Computed values

With HSE06 with spin–orbit coupling, we obtain for electron transport in Mg4Se3S in R3m a maximum power factor divided by relaxation time at room temperature of 1.9 ×10¹⁰ W/(m K² s), a maximum power factor divided by relaxation time at 600 K of 6.5 ×10¹⁰ W/(m K² s) and a maximum power factor divided by relaxation time at 900 K of 17 ×10¹⁰ W/(m K² s). With r²SCAN, we obtain for SrGaAl(0001) surface in P-6m2 (half a plane of Sr termination above GaAl) an isotropic surface stress f (tensile positive) of -0.7 N/m. With PET-OMat-S (machine-learned potential), we obtain for MgHg3ZnTe5 in R3m (at 1.5 GPa) a wavenumber of the lowest-lying optical phonon at the Brillouin zone centre (negative if imaginary) of 16.41 cm-1. With r²SCAN, we obtain for La2Cu2GeSi in P-6m2 a G of 47.8 GPa, a Young's modulus of 121 GPa, a Poisson coefficient of 0.26, a density of 6.42 g/cc, a bulk modulus B of 83.9 GPa and an AU of 0.37. With r²SCAN, we obtain for (NH4)2NaAlF6 in Fm-3m a H NQR frequency ν_NQR (highest line) of 0.167 MHz, an EFG Vzz (F) of 6.05 ×10²¹ V/m² and an EFG asymmetry parameter η at the F site of 0.00. Calculations on Fr2MnCl5 in I4mm with r2SCAN+U+rVV10 shifted to the HSE06 gap yield a calculated absorption onset relative to the band gap of 0.30 eV, a threshold energy for direct absorption of 10 per micrometer of 2.35 eV, an absorption coefficient at 589 nm from direct transitions of 0.00 per μm and a maximum theoretical PV efficiency for a 0.5-micrometer-thick absorber (direct absorption only) of 12.2 %. Calculations on Y2Se5 in Cmcm with r2SCAN+rVV10 yield a bare conduction-electron plasma energy Ep of 6.24 eV, a lowest bare plasma energy over all polarisations of 0.07 eV, a lowest plasmon frequency of 2.75 eV, a transparency window width above the plasmon energy of 0.00 eV, a Q_LSP (−ε′/ε″) at 633 nm of 1.8 and an absorptance averaged over the solar spectrum in the opaque limit of 40 %. With GGA-PBEsol, we obtain for Mg3TeSe2 in Immm (remark: doubtful) a static dielectric constant ε0 of 22.5. Calculations on Ru2NiCu5(11-20) surface in P3m1 (t_film = 3.9 Å) with HISS (remark: doubtful: it includes the strain energy of another functional's geometry) yield a surface energy of 1.46 J/m². Calculations on NiPt(CN)6 in Fm-3m with r²SCAN yield a magnitude of the Ni spin magnetic moment with spin-orbit coupling of 1.69 μ_B. With r²SCAN, we obtain for Ti2CrSn4 in P-1 a magnetization M of 0.00 μ_B/atom. With r2SCAN+rVV10, we obtain for Cd2MnSe3 in Cc a CBM effective mass of 0.19 mₑ. With r2SCAN+rVV10, we obtain for NiPd3Sb12 in R-3 a N(EF) with SOC of 0.56 per eV per atom. Calculations on ZrGeTe4 in Cmc21 with vdW-DF-cx yield a mean atomic volume of 28.7 A^3/atom. Measurements on it find a volume of 29.04 Å³/atom (150 K, diffraction). With r²SCAN, we obtain for Ca3NiGa3Ge2 in P-62m a CIE L* of 81, a color coordinate a* of -3, a CIELAB yellow-blue coordinate b* of 6 and a CIELAB chroma C* of 7. Calculations on defect chalcopyrite CdIn2Te4 with r2SCAN+rVV10 yield a single-axis rms displacement u_rms (Cd, 298 K) of 0.144 Å, a single-axis rms displacement u_rms (In, 298 K) of 0.132 Å and a single-axis rms displacement u_rms (Te, 298 K) of 0.128 Å.